Computed values

Formula; Space group; System; Method; Remark; Result; experiment
La₃Mn₂Si₂N₃; No. 139; -; r2SCAN; metallic, and in good metals electrons carry most of the heat; "K/G 1.63; compressional wave velocity 5.80 km s⁻¹; transverse speed of sound 3.37 km s⁻¹; Debye velocity 3.74 km s⁻¹; Debye temperature 436 K; κ_min 1.1 W/mK"; -
Ti₄Pd₄Zn; No. 139; -; r2SCAN; -; E_f -0.47 eV per atom; -
MnO(100) (Fm3̄m)/AgAlSe₂(101) (I4̄2d) junction; -; -; r²SCAN+rVV10; -; "ideal work of separation 1.06 J m-2; shortest nearest-neighbour distance across the interface 1.78 Å; interfacial dipole shift -2.01 eV"; -
Ag₄SnSb; No. 99; -; r2SCAN; -; "wavelength of the reflectance dip 610 nm; reflectivity at the dip 55 %"; -
In2GeTe4; I-4; -; r²SCAN+rVV10; without LO-TO splitting; top zone-centre optical mode 170 cm^-1; -
Cu₂Al; No. 63; (001) face, slab thickness = 8.5 Å; mBEEF; doubtful: it includes the strain energy of another functional's geometry; surface formation energy 1.26 J m-2; -
NaCl-type ScS; -; -; r2SCAN; -; "Raman scattering efficiency of the most intense mode 0 ×10⁻⁹ per cm per sr; total Raman scattering efficiency 0 ×10⁻⁹ per cm per sr"; -
Li3YBi2; P-3m1; -; HSE06+SOC; -; "Sa (undoped, 300 K) -31 uV/K; Sa (undoped, 600 K) -46 uV/K; Sa (undoped, 900 K) -50 uV/K; Seebeck coefficient along c at zero doping and T = 300 K 1 uV/K; Seebeck coefficient along c at zero doping and T = 600 K 14 uV/K; Seebeck coefficient along c at zero doping and T = 900 K 29 uV/K"; -
zinc-blende InP; F-43m; Si on In's site; HSE06; shallow levels aren't counted; sole stable charge state q 1 e; -
V₄MoFe₃; No. 47; -; r2SCAN; -; D(EF) 0.73 per eV per atom; -
KNaS; No. 62; vacant K site (VK); r²SCAN with HSE06 band edges; further charges may be stable; "zero-phonon line for electron capture in charge state 0 2.68 eV; dFC (electron capture, initial charge state 0) 0.63 eV; mean energy of the phonons coupled to electron capture by a center of charge 0 25 meV; Huang–Rhys factor (lower bound) for electron capture in the 0 charge state 25.1; classical nonradiative multiphonon (NMP) barrier for electron capture in charge state 0 1.68 eV; emission peak energy for radiative electron capture in charge state 0 2.06 eV"; -
HfZr₂S₆; No. 12; -; HSE06; -; calculated band gap 1.70 eV; -
MgAl₂SiN₄; No. 31; -; derived from diffusion Monte Carlo on cohesion (with LDA's fixed nodes) and from the RPA on formation and cohesion (on r²SCAN's orbitals); -; RPA underestimation of the cohesive energy 0.21 eV per atom; -
TaVPt₆; No. 123; -; r²SCAN+SOC; -; spin magnetization 0.20 T; -
NiSc2SbO6; R3; -; r²SCAN+U+rVV10; -; density 4.97 g/cm3; -
Ag₂In₂Te₃S; No. 5; -; r2SCAN; -; "temperature derivative of the valence band maximum energy at room temperature without thermal expansion -0.03 meV/K; ZPR_v at fixed lattice constants 13 meV; VBM renormalization at room temperature without thermal expansion -1 meV"; -
Ti₃Co₈ZnSi₄; No. 221; j: 0.35, double counting: fixed, bands: pbesol, kelvin: 600; PBEsol+DMFT at 600 K with J = 0.35 eV and a fixed double counting, paramagnetic; -; "PM-state E_gap (DMFT) 0.0 eV; DMFT mass renormalization 1.49; DMFT-calculated electronic heat capacity coefficient per f.u. 83.9 mJ/(mol K²); largest dynamically screened local magnetic moment along a single axis in the paramagnetic phase (DMFT) 0.28 Bohr magnetons; largest instantaneous local magnetic moment along one axis from DMFT 1.53 Bohr magnetons"; -
Ag5CrBr8; Cmmm; -; r²SCAN+U+rVV10; -; "convex hull distance ΔE_hull 27 meV per atom; density 5.62 g/cm3"; -
Cs₃PS₃; No. 160; -0.75% [11̄00] uniaxial strain; PBEsol; -; static dielectric constant 9.4; -
Fe₇Ni; No. 65; +1.2% equibiaxial strain in (001); PBEsol; doubtful; E_strained − E_unstrained 3.360 meV per atom; -
ordered Hf₀.₅Ti₀.₅Pt; No. 38; -; r2SCAN; -; "CIE L* 78; a* coordinate in CIELAB color space 1; CIELAB b* 4; CIELAB chroma 5"; -
Cu₂Au₂Bi; No. 127; -; r2SCAN; -; "EFG Vzz (Cu) 1.68 ×10²¹ V/m²; asymmetry parameter of the electric field gradient at Cu 0.19; modulus of the copper nuclear quadrupole coupling e²Qq/h 8.96 MHz; Cu NQR frequency ν_NQR (highest line) 4.51 MHz; EFG Vzz (Bi) -9.92 ×10²¹ V/m²; asymmetry parameter of the electric field gradient at Bi 0.00"; -
Cs₂Zr(PO₄)₂; No. 164; -; r2SCAN; -; B0 55 GPa; -
Co₂MnAl(110) (Fm3̄m)/AlP(110) (F4̄3m) junction; -; -; r²SCAN+rVV10; -; "shortest nearest-neighbour distance across the interface 2.27 Å; interfacial dipole shift 0.32 eV"; -
K₃NpPu₃S₈; No. 166; -; r²SCAN+rVV10; -; "DOS effective mass md* of the conduction band 6.9 m_e; conduction band effective density of states Nc at room temperature 4.5e+20 cm⁻³; CB1–CB2 separation within the CBM spin channel 0.03 eV; ΔE from CBM to opposite-spin CBM 0.90 eV; hole effective mass 2.4 m_e; valence-band density-of-states effective mass 2.0 m_e"; -
LaRhPd₄; No. 65; -; r2SCAN; -; "interband ε2 at 0.5 eV 62; interband ε2 at 0.75 eV 36; interband ε2 at 1 eV 32; interband ε2 at 1.25 eV 35; interband ε2 at 1.5 eV 28; interband ε2 at 2 eV 21"; -
GaN; No. 160; -1.6% equibiaxial strain in (0001); PBEsol; -; volume 11.1 Å3/atom; unstrained GaN (P63mc): volume 11.52 Å³/atom (diffraction)
CGa₄Cl₆O; No. 160; at 1 GPa; r²SCAN+D3(BJ); doubtful; electron effective mass m* 1.31 m_e; -
ZrFe₆Ge₄; No. 166; (011̄2) face, terminated by Ge over 2 Fe; r2SCAN; -; local magnetic moment of the topmost Fe atoms 2.92 Bohr magnetons; -
AuGe₃Te₄; No. 38; -; r²SCAN+rVV10; -; "5d-projected electron count per Au site in the occupied bands 9.7; mean energy of the filled gold 5d states measured from the Fermi level -4.30 eV; 4s-projected electron count per Ge site in the occupied bands 1.8; mean energy of the filled germanium 4s states measured from the Fermi level -7.72 eV; 4p-projected electron count per Ge site in the occupied bands 2.3; 5s-projected electron count per Te site in the occupied bands 1.8"; -
Sr₇Hf(BO₃)₆; No. 148; negative charge carriers (e⁻); r²SCAN+SOC; -; "Seebeck coefficient at 900 K and a carrier concentration of 1e+18 cm⁻³ -603 uV/K; Seebeck coefficient at 900 K and a carrier concentration of 1e+19 cm⁻³ -405 uV/K; Seebeck coefficient at 900 K and a carrier concentration of 1e+20 cm⁻³ -215 uV/K; Seebeck coefficient at 900 K and a carrier concentration of 1e+21 cm⁻³ -62 uV/K"; -
In₄SiO₈; No. 12; -; MACE-MPA-0 (machine-learned potential); -; E_f -1.83 eV per atom; -